DFT results

Within strained cells' stresses (r2SCAN+rVV10), ordered Mg0.75Cd0.25Sb2 (No. 21) is found to have a longitudinal elastic stiffness given to AMSET of 54 GPa.
rock-salt NaF (on the r2SCAN structure) was studied in HSE06, where its theoretical E_gap equals 8.61 eV. Experimentally, it has a band gap of 11.0 eV.
K2Se3 (Immm) was studied in r2SCAN+rVV10, where its mass density equals 3.73 g/cm³, its energy relative to competing phases equals 46 meV atom⁻¹ and its cohesive energy equals 2.90 eV/atom. In the lab, K2Se3 (Cmc21) shows a density of 3.31 g/cm³ (directly measured, not X-ray density).
Within r2SCAN, Ti5PtSb3 (P63/mcm) is found to have a DOS at the Fermi level of 0.59 per eV per atom.
Within HSE06, KSc2GaO5 (No. 194) is found to have a theoretical minimum direct band gap of 5.30 eV, a mass density of 4.20 g/cm³ and an energy relative to competing phases of 78 meV atom⁻¹.
Within r2SCAN, HgCl2 (Pnma) is found to have a lattice parameter along the a axis of 12.879 Å, a b of 6.023 Å and a lattice parameter c of 4.357 Å. Measurements on it find a = 12.776, b = 5.986, c = 4.333 Å (on the paper's own axes).
RhSn2 (No. 225) (-2% biaxial strain in the (001) plane) was studied in N12, where its lowest zone-center optical phonon frequency (negative if imaginary) equals 138.8 cm^-1.
amorphous Si75Al25 oxynitride with 73% N was studied in r2SCAN+rVV10 (remark: a learned potential made the glass), where its harmonic c_V at 500 K equals 0.969 J g⁻¹ K⁻¹ and its harmonic c_V at 600 K equals 1.04 J g⁻¹ K⁻¹.
Within PBEsol, the neutral V_Ti defect in TiMn2 (No. 227) (24-atom cell) is found to have an electronic DOS in a window of about ±0.4 eV centered on the Fermi energy of 1.316 states/eV per atom, a total spin magnetic moment of the cell of 0.000 μ_B and a largest atomic spin magnetic moment of 0.000 μ_B.
a film of KZnF3(110) on BaSrTi2O6(100) [perovskite (110)], coincidence cell 2 was studied in r2SCAN+rVV10, where its work of separation W_sep equals 2.16 J/m^2, its shortest interatomic distance across the interface equals 1.97 Å and its potential step due to the interface dipole equals 0.504 eV.
Within r2SCAN, CuSnAsS4 (No. 74) is found to have a ΔE(VB1–VB2) of 0.14 eV.
Within r2SCAN, Zr2FeIn (P4/mmm) is found to have a principal EFG component V_zz at the In site of -5.27 ×10²¹ V/m², an In-site field-gradient asymmetry parameter of 0.00, an absolute value of eQV_zz/h at the indium nucleus of 98.3 MHz and a highest In NQR frequency of 16.4 MHz.
Within r2SCAN+SOC, K2Ag4S3 (No. 12) (remark: The undoped crystal's own electrons and holes change the coefficient by 10 μV/K or more up to 10¹⁹ per cm³ at 600 K and up to 10¹⁹ at 900 K, and the second set's often at heavier doping and lower temperature too. Those values hang on the gap, and on giving electrons and holes the same relaxation time. r2SCAN usually makes a gap too narrow. HSE06 gives these bands a gap of 0.88 eV) is found to have a σ/τ (undoped, 300 K) of 0.0011 ×10¹⁸ per Ω m s, a σ/τ (undoped, 600 K) of 0.10 ×10¹⁸ per Ω m s and a σ/τ (undoped, 900 K) of 0.57 ×10¹⁸ per Ω m s.
Within r2SCAN+rVV10, Co2PdTe6 (P-31m) is found to have a volume per atom of 23.1 Å^3/atom.
a film of HfN(100) on AgInO2(01-12) was studied in r2SCAN+rVV10, where its shortest interatomic distance across the interface equals 2.04 Å and its potential step due to the interface dipole equals -2.08 eV.
Within r2SCAN+rVV10, the (1 0 1) facet of stibnite Sb2S3 (S-terminated, with S beneath) is found to have a shift of the outer S atoms toward the vacuum, relative to the slab midplane of -0.07 Å.